Q: What does revPBE give for Ga2EuSe4 [Fddd]?
A: The average volume per atom is 28 Å³/atom.
In the lab, it shows a volume of 26.18 Å³/atom (diffraction).

Q: What does r2SCAN+rVV10 give for Cs2TeI4Br2 [I4/mmm]?
A: The formation energy from the elements is -1.0 eV per atom.

Q: What does r2SCAN+rVV10 give for BiAgOTe [P4/nmm]?
A: The G is 35 GPa and the Young's modulus is 90 GPa.

Q: What does HSE06 hybrid DFT give for TcCeSr2O6 [P2_1/c]?
A: The theoretical band gap is 2.5 eV.

Task: estimate the r2SCAN+rVV10 result for C5H11NNiO7S [P2_1].
Answer: band-gap shift per unit pressure 40.5 meV/GPa, theoretical dE_g/d ln V -1.04 eV, theoretical change in the smallest direct energy gap per unit volumetric strain -1.19 eV, d ln M/d ln V -0.02 and bulk modulus −V(∂P/∂V) 25.8 GPa

Task: estimate the N12 result for CuTa2 [I4/mmm].
Answer: lowest zone-center optical phonon frequency (negative if imaginary) 110.6 1/cm

Q: What does r2SCAN+U give for Ce2SiO4Te [Pbcm]?
A: The hull distance is 0.0 meV per atom and the crystallographic density Dx is 6.29 g/cm^3.
Measurements on Ce2SiO4Te (orthorhombic) find a density of 6.356 g/cm³ (single crystal, 153 K, calculated from X-ray cell).

Q: What does r2SCAN+rVV10 with HSE06 band edges give for interstitial S in Rb2Hg3S4 [Ibam]?
A: The zero-phonon transition energy for electron capture by the q = +2 defect is 1.75 eV and the reorganization energy for electron capture by the q = +2 defect is 1.21 eV.

Task: estimate the r2SCAN meta-GGA result for In2Pd4La3 [C2/m].
Answer: interband contribution to ε2 at 3 eV 10 and interband contribution to ε2 at 5 eV 8.1

Q: What does HSE06 hybrid DFT give for Ga substituting for Be (Ga_Be) in Be3SrO4 [P-62c] (4f position, fractional coordinates 1/3, 2/3, 0.57)?
A: The transition level ε(+1/−1) measured from the VBM is 4.45 eV and the transition level ε(+1/−1) measured down from the CBM is 1.27 eV.

Q: What does r2SCAN meta-GGA give for 15R-carborundum (remark: signs depend on the cell's orientation)?
A: The piezoelectric matrix element e15 (stress-charge form) is 0.02 C/m2, the piezoelectric matrix element e22 (stress-charge form) is -0.01 C/m2, the piezoelectric matrix element e31 (stress-charge form) is -0.02 C/m2 and the piezoelectric matrix element e33 (stress-charge form) is 0.07 C/m2.

Q: What does r2SCAN+rVV10 give for Zn4CdTe5 [P3m1] ((0001) plane strained biaxially by -1%)?
A: The average volume per atom is 29 Å³/atom.